## Au4InSb (space group P2/c, no. 13)
HSE06 results
near-Fermi-level density of states (DOS, window half-width ≈ 0.4 eV): 0.287 states/eV per atom

## SrBiO2Cl (space group Cmcm, no. 63)
HSE06 results
calculated bandgap: 4.50 eV
measured: band gap 3.5 eV (powder)

## Eu2Y (space group P63/mmc, no. 194), (0001)-oriented surface
r²SCAN+rVV10 results
specific surface energy: 0.62 J m⁻²

## potassium beryllium phosphate (KBePO4) (space group Pna21, no. 33), Al_{Be}, in the growth that favours it most
r²SCAN with HSE06 band edges results
formation energy for EF in the middle of the band gap: 0.17 eV